DFT results

Formula; Symmetry; Case; Method; Result; observed
HfNiAs2; P4/nmm; -; DFT-r2SCAN; "convex hull distance ΔE_hull 54 meV per atom; cohesive energy per atom 4.88 eV/atom; DOS at E_F 0.35 per eV per atom; bare electronic specific heat coefficient γ 3.24 mJ/(mol K²); calculated density 10.07 g/cm^3; spin-orbit-corrected formation energy per atom -0.685 eV/atom"; -
MgZrIr₂; P4/mmm; -; DFT-r2SCAN; "convex hull distance ΔE_hull 38 meV per atom; cohesive energy per atom 6.21 eV/atom; DOS at E_F 0.17 per eV per atom; bare electronic specific heat coefficient γ 1.60 mJ/(mol K²); calculated density 12.78 g/cm^3; spin-orbit-corrected formation energy per atom -0.779 eV/atom"; -
ScSn₂TaO₆; Amm2; -; DFT-PBEsol; "lowest ω_opt(Γ) (< 0 if imaginary) 62.77 1/cm; relative permittivity ε_r (electronic contribution, averaged over directions) 6.217; linear CTE α_avg (300 K) 3.991 10⁻⁶/K; overall Grueneisen parameter (T = 300 K) 0.529; heat capacity C_p at room temperature 203.8 J/(mol K); third-law entropy at 298.15 K 245.2 J/(mol K)"; -
Y₃Ir₆P₅; Pmmn; -; DFT-r2SCAN; "convex hull distance ΔE_hull 86 meV per atom; cohesive energy per atom 6.22 eV/atom; DOS at E_F 0.33 per eV per atom; bare electronic specific heat coefficient γ 10.9 mJ/(mol K²); calculated density 11.43 g/cm^3; spin-orbit-corrected formation energy per atom -1.055 eV/atom"; -
NaRu2P2; I4/mmm; -; DFT-r2SCAN; "convex hull distance ΔE_hull 0.0 meV per atom; cohesive energy per atom 4.79 eV/atom; DOS at E_F 0.47 per eV per atom; bare electronic specific heat coefficient γ 5.55 mJ/(mol K²); calculated density 6.16 g/cm^3"; -
Ru3Co2; I4/mmm; -1.2% uniaxial strain along [001]; PBEsol+DMFT; Sommerfeld coefficient γ 30.500 mJ/(mol K²); -
fct CoPt; -; uniaxial strain ∥ [110]: +1.2%; PBEsol+DMFT; Sommerfeld coefficient γ 44.96 mJ/(mol K²); -
Y6RuGa2; P-62m; -; DFT-r2SCAN; "convex hull distance ΔE_hull 51 meV per atom; cohesive energy per atom 4.52 eV/atom; DOS at E_F 1.03 per eV per atom; bare electronic specific heat coefficient γ 21.96 mJ/(mol K²); calculated density 5.56 g/cm^3"; -
MgTi; Pmmn; -; DFT-r2SCAN; "convex hull distance ΔE_hull 55 meV per atom; cohesive energy per atom 3.14 eV/atom; DOS at E_F 0.49 per eV per atom; bare electronic specific heat coefficient γ 2.28 mJ/(mol K²); calculated density 3.06 g/cm^3"; -
SrZrTiIr2; I-4m2; -; DFT-r2SCAN; "convex hull distance ΔE_hull 87 meV per atom; cohesive energy per atom 6.00 eV/atom; DOS at E_F 0.81 per eV per atom; bare electronic specific heat coefficient γ 9.50 mJ/(mol K²); calculated density 9.36 g/cm^3; spin-orbit-corrected formation energy per atom -0.710 eV/atom"; -
η-AuSn₄; Ccce; -; DFT-r2SCAN; "volume V at room temperature 25.96 Å^3/atom; crystal density (300 K) 8.60 g/cm^3; B_static 61 GPa; modulus of hydrostatic compression at a temperature of 0 K 60 GPa; modulus of hydrostatic compression at a temperature of 300 K 55 GPa; heat capacity C_p at room temperature 129.0 J/(mol K)"; "AuSn4 (η, PtSn4 type, Aea2): density 9.2 g/cm³; AuSn4 (Aea2): volume 24.84 Å³/atom (diffraction)"
CaCuSb; P63/mmc; -; DFT-r2SCAN; "convex hull distance ΔE_hull 0.0 meV per atom; cohesive energy per atom 3.63 eV/atom; DOS at E_F 0.02 per eV per atom; bare electronic specific heat coefficient γ 0.18 mJ/(mol K²); calculated density 5.34 g/cm^3; spin-orbit-corrected formation energy per atom -0.790 eV/atom"; -
chalcopyrite CdSiAs₂; -; -; DFT-r2SCAN; "heat capacity at constant volume (50 K) 30.4 J/(mol K); heat capacity at constant volume (100 K) 57.2 J/(mol K); heat capacity at constant volume (200 K) 82.0 J/(mol K); heat capacity at constant volume (298 K) 90.8 J/(mol K); heat capacity at constant volume (600 K) 97.2 J/(mol K); heat capacity at constant volume (1000 K) 98.8 J/(mol K)"; -
SrLa₂Au₂; P4/mbm; -; DFT-r2SCAN; "convex hull distance ΔE_hull 56 meV per atom; cohesive energy per atom 3.97 eV/atom; DOS at E_F 1.21 per eV per atom; bare electronic specific heat coefficient γ 14.30 mJ/(mol K²); calculated density 8.36 g/cm^3; spin-orbit-corrected formation energy per atom -0.697 eV/atom"; -
K₃CeU₃S₈; R3̄m; -; r2SCAN+rVV10; "convex hull distance ΔE_hull 35 meV per atom; cohesive energy per atom 5.19 eV/atom; DOS at E_F 0.32 per eV per atom; bare electronic specific heat coefficient γ 11.2 mJ/(mol K²); calculated density 4.76 g/cm^3; spin-orbit-corrected formation energy per atom -1.868 eV/atom"; -
Cu₁₃CrSi₃S₁₆; P4̄3n; -; DFT-r2SCAN; "convex hull distance ΔE_hull 0.0 meV per atom; cohesive energy per atom 4.03 eV/atom; DOS at E_F 0.40 per eV per atom; bare electronic specific heat coefficient γ 31.0 mJ/(mol K²); calculated density 4.34 g/cm^3"; -
ordered SiSe₁.₅S₀.₅; Cm; -; r2SCAN+rVV10; "phonon contribution to the entropy (T = 50 K) 17.1 J/(mol K); phonon contribution to the entropy (T = 100 K) 38.4 J/(mol K); phonon contribution to the entropy (T = 200 K) 71.7 J/(mol K); phonon contribution to the entropy (T = 298 K) 96.0 J/(mol K); phonon contribution to the entropy (T = 600 K) 144.0 J/(mol K); phonon contribution to the entropy (T = 1000 K) 181.2 J/(mol K)"; -
Ba₂TiNbO₆; Fm3̄m; -; PBEsol+DMFT; Sommerfeld coefficient γ 9.00 mJ/(mol K²); -
Mn₂Pd₃O₈; C2/m; -; r2SCAN+U; "heat capacity at constant volume (50 K) 30 J/(mol K); heat capacity at constant volume (100 K) 88 J/(mol K); heat capacity at constant volume (200 K) 187 J/(mol K); heat capacity at constant volume (298 K) 244 J/(mol K); heat capacity at constant volume (600 K) 300 J/(mol K); heat capacity at constant volume (1000 K) 315 J/(mol K)"; -
VTaC2; C2/m; (100) surface, 6.5 Å film; PBEsol+DMFT; Sommerfeld coefficient γ 5.048 mJ/(mol K²); -
ScV₂; I4/mmm; -; PBEsol+DMFT; Sommerfeld coefficient γ 9.186 mJ/(mol K²); -
orthorhombic EuI₂; Pbca; -; r2SCAN+rVV10; "heat capacity at constant volume (50 K) 51.9 J/(mol K); heat capacity at constant volume (100 K) 67.5 J/(mol K); heat capacity at constant volume (200 K) 72.9 J/(mol K); heat capacity at constant volume (298 K) 73.8 J/(mol K); heat capacity at constant volume (600 K) 74.7 J/(mol K); heat capacity at constant volume (1000 K) 74.7 J/(mol K)"; -
Ni₂AlO₄; Fd3̄m; -; r2SCAN+U; "convex hull distance ΔE_hull 51 meV per atom; DOS at E_F 0.42 per eV per atom; bare electronic specific heat coefficient γ 6.93 mJ/(mol K²); calculated density 5.16 g/cm^3"; -
Ag2TeO4; C2/m; -; DFT-r2SCAN; "heat capacity at constant volume (50 K) 39.2 J/(mol K); heat capacity at constant volume (100 K) 73.5 J/(mol K); heat capacity at constant volume (200 K) 118.3 J/(mol K); heat capacity at constant volume (298 K) 141.4 J/(mol K); heat capacity at constant volume (600 K) 164.5 J/(mol K); heat capacity at constant volume (1000 K) 170.8 J/(mol K)"; -
IrZn₁₅; P6̄m2; -; DFT-r2SCAN; "convex hull distance ΔE_hull 28 meV per atom; cohesive energy per atom 1.90 eV/atom; DOS at E_F 0.21 per eV per atom; bare electronic specific heat coefficient γ 7.7 mJ/(mol K²); calculated density 8.75 g/cm^3; spin-orbit-corrected formation energy per atom -0.076 eV/atom"; -
SrAl4S7; Pmn21; -; DFT-r2SCAN; "heat capacity at constant volume (50 K) 62 J/(mol K); heat capacity at constant volume (100 K) 133 J/(mol K); heat capacity at constant volume (200 K) 217 J/(mol K); heat capacity at constant volume (298 K) 254 J/(mol K); heat capacity at constant volume (600 K) 287 J/(mol K); heat capacity at constant volume (1000 K) 294 J/(mol K)"; -
Ca₈Mn₆Ti₂O₂₃; Pmm2; -; r2SCAN+U; "convex hull distance ΔE_hull 76 meV per atom; DOS at E_F 0.03 per eV per atom; bare electronic specific heat coefficient γ 3.1 mJ/(mol K²); calculated density 4.28 g/cm^3"; -
Zr₂CrIr₂CuAl₂; P4̄m2; -; DFT-r2SCAN; "convex hull distance ΔE_hull 72 meV per atom; cohesive energy per atom 5.72 eV/atom; DOS at E_F 0.22 per eV per atom; bare electronic specific heat coefficient γ 4.24 mJ/(mol K²); calculated density 9.71 g/cm^3; spin-orbit-corrected formation energy per atom -0.690 eV/atom"; -
quartz-type BPO4; P3121; -; DFT-r2SCAN; "phonon contribution to the entropy (T = 50 K) 2.4 J/(mol K); phonon contribution to the entropy (T = 100 K) 12.0 J/(mol K); phonon contribution to the entropy (T = 200 K) 37.8 J/(mol K); phonon contribution to the entropy (T = 298 K) 64.2 J/(mol K); phonon contribution to the entropy (T = 600 K) 133.8 J/(mol K); phonon contribution to the entropy (T = 1000 K) 199.8 J/(mol K)"; -
Cu4GaSn; Cmcm; -; DFT-r2SCAN; "convex hull distance ΔE_hull 27 meV per atom; cohesive energy per atom 3.66 eV/atom; DOS at E_F 0.29 per eV per atom; bare electronic specific heat coefficient γ 4.08 mJ/(mol K²); calculated density 8.61 g/cm^3; spin-orbit-corrected formation energy per atom -0.044 eV/atom"; -
Nd₂Co₃Ga₉; Cmcm; -; DFT-r2SCAN; "convex hull distance ΔE_hull 30 meV per atom; DOS at E_F 0.40 per eV per atom; bare electronic specific heat coefficient γ 13.2 mJ/(mol K²); calculated density 8.09 g/cm^3"; -
Ba2CdRuO6; C2/m; -; DFT-r2SCAN; "convex hull distance ΔE_hull 6 meV per atom; cohesive energy per atom 4.84 eV/atom; DOS at E_F 0.75 per eV per atom; bare electronic specific heat coefficient γ 17.7 mJ/(mol K²); calculated density 6.77 g/cm^3"; -